MgZnSi₂P₄ (C2, No. 5)
functional: HSE06
calculated least direct gap: 2.03 eV

Na₂WTcO₆ (P1̄, No. 2)
functional: r2SCAN+U
calculated least direct gap: 0.60 eV

strontium bromide iodide (P2₁/c, No. 14)
functional: HSE06
calculated least direct gap: 4.94 eV
experiment: SrIBr (Pnma): optical gap 5.7 eV (78 K)

wurtzite beryllium oxide
functional: r²SCAN
calculated least direct gap: 8.55 eV
experiment: band gap 10.5 eV (wurtzite, approximate value)